First-principles data

## intermetallic Fe3Ni (P2/m, No. 10)
DFT-r2SCAN results
shear modulus: 82.0 GPa
Young's modulus: 215 GPa
Poisson ratio: 0.31
density: 8.16 g/cm³
hydrostatic bulk modulus: 187 GPa
universal anisotropy index: 1.3

## La6RuIr2Pd (R3)
DFT-r2SCAN results
shear modulus: 17.9 GPa
Young's modulus: 48.1 GPa
Poisson ratio: 0.34
density: 7.88 g/cm³
hydrostatic bulk modulus: 51.3 GPa
universal anisotropy index: 0.20

## intermetallic ScMgCu4 (F-43m, No. 216)
DFT-r2SCAN results
shear modulus: 56.1 GPa
Young's modulus: 145 GPa
Poisson ratio: 0.29
density: 6.26 g/cm³
hydrostatic bulk modulus: 114 GPa
universal anisotropy index: 0.22

## potassium mercury indium sulfide KHg2InS4 (I222, No. 23)
r2SCAN+rVV10 results
shear modulus: 12.8 GPa
Young's modulus: 33.1 GPa
Poisson ratio: 0.29
density: 5.30 g/cm³
hydrostatic bulk modulus: 22.8 GPa
universal anisotropy index: 1.4

## scandium manganese germanide Sc2MnGe2 (P4/mbm, No. 127)
DFT-r2SCAN results
shear modulus: 69.7 GPa
Young's modulus: 166 GPa
Poisson ratio: 0.19
density: 5.30 g/cm³
hydrostatic bulk modulus: 88.3 GPa
universal anisotropy index: 0.33

## intermetallic Zr2TaCo2 (Immm, No. 71)
DFT-r2SCAN results
shear modulus: 43.6 GPa
Young's modulus: 120 GPa
Poisson ratio: 0.38
density: 9.49 g/cm³
hydrostatic bulk modulus: 164 GPa
universal anisotropy index: 0.29

## intermetallic MnCoGa (P-3m1, No. 164)
DFT-r2SCAN results
shear modulus: 65 GPa
Young's modulus: 168 GPa

## ordered RhSb0.25As0.75 (Pm, No. 6)
DFT-r2SCAN results
shear modulus: 62.0 GPa
Young's modulus: 165 GPa
Poisson ratio: 0.33
density: 9.59 g/cm³
hydrostatic bulk modulus: 159 GPa
universal anisotropy index: 0.26

## VO(SeO4) (C2/c, No. 15)
DFT-r2SCAN results
shear modulus: 55.9 GPa
Young's modulus: 135 GPa
Poisson ratio: 0.21
density: 4.01 g/cm³
hydrostatic bulk modulus: 57.0 GPa
universal anisotropy index: 2.7

## LiBa4Sb3O12 (Im-3m, No. 229)
DFT-r2SCAN results
shear modulus: 79.4 GPa
Young's modulus: 195 GPa
Poisson ratio: 0.23
density: 6.61 g/cm³
hydrostatic bulk modulus: 119 GPa
universal anisotropy index: 0.09

## ordered FeSe1.5S0.5 (Pm, No. 6)
DFT-r2SCAN results
shear modulus: 107 GPa
Young's modulus: 252 GPa
Poisson ratio: 0.18
density: 6.70 g/cm³
hydrostatic bulk modulus: 131 GPa
universal anisotropy index: 0.21

## Ni6GeSi (P4/mmm)
DFT-r2SCAN results
shear modulus: 105 GPa
Young's modulus: 273 GPa
Poisson ratio: 0.30
density: 8.78 g/cm³
hydrostatic bulk modulus: 227 GPa
universal anisotropy index: 0.44

## Ti2W2N3 (I4/mmm)
DFT-r2SCAN results
shear modulus: 193 GPa
Young's modulus: 484 GPa

## vanadium zinc carbide V3ZnC2 (P6_3/mmc, No. 194)
DFT-r2SCAN results
shear modulus: 135 GPa
Young's modulus: 330 GPa
Poisson ratio: 0.22
density: 6.15 g/cm³
hydrostatic bulk modulus: 194 GPa
universal anisotropy index: 0.16

## manganese scandium selenide MnSc2Se4 (Fd-3m, No. 227)
DFT-r2SCAN results
shear modulus: 23.5 GPa
Young's modulus: 63.0 GPa
Poisson ratio: 0.34
density: 4.45 g/cm³
hydrostatic bulk modulus: 64.4 GPa
universal anisotropy index: 0.54

## η2-CuAl (C2/m)
DFT-PBEsol results
shear modulus: 75 GPa
Young's modulus: 189 GPa
experimental value: Young's modulus = 155 GPa

## intermetallic Mg3Ir2In3 (P-62m, No. 189)
DFT-r2SCAN results
shear modulus: 34.4 GPa
Young's modulus: 91.2 GPa
Poisson ratio: 0.33
density: 8.82 g/cm³
hydrostatic bulk modulus: 87.2 GPa
universal anisotropy index: 0.33

## intermetallic Ca2YCu (P4mm, No. 99)
DFT-r2SCAN results
shear modulus: 18.9 GPa
Young's modulus: 47.2 GPa
Poisson ratio: 0.25
density: 3.17 g/cm³
hydrostatic bulk modulus: 31.4 GPa
universal anisotropy index: 0.34

## magnesium indium sulfide Mg3In2S6 (P3m1, No. 156)
r2SCAN+rVV10 results
shear modulus: 14.6 GPa
Young's modulus: 40.7 GPa
Poisson ratio: 0.40
density: 3.25 g/cm³
hydrostatic bulk modulus: 64.7 GPa
universal anisotropy index: 0.22

## intermetallic La6Ir3Sn (P2_1/m, No. 11)
DFT-r2SCAN results
shear modulus: 17.9 GPa
Young's modulus: 48.7 GPa
Poisson ratio: 0.36
density: 8.31 g/cm³
hydrostatic bulk modulus: 56.8 GPa
universal anisotropy index: 0.48

## PdAu4Bi10 (R-3m)
r2SCAN+rVV10 results
shear modulus: 9.3 GPa
Young's modulus: 26.9 GPa
Poisson ratio: 0.44
density: 11.8 g/cm³
hydrostatic bulk modulus: 78.1 GPa
universal anisotropy index: 4.6

## Y4Ni11In20 (C2/m)
DFT-r2SCAN results
shear modulus: 49 GPa
Young's modulus: 125 GPa

## NiRhTeO6 (P4_2nm, No. 102)
r2SCAN+U results
shear modulus: 96.0 GPa
Young's modulus: 250 GPa
Poisson ratio: 0.30
density: 6.65 g/cm³
hydrostatic bulk modulus: 210 GPa
universal anisotropy index: 1.6

## CuRhSiS4 (Imma)
DFT-r2SCAN results
shear modulus: 64.7 GPa
Young's modulus: 163 GPa
Poisson ratio: 0.26
density: 4.64 g/cm³
hydrostatic bulk modulus: 115 GPa
universal anisotropy index: 0.24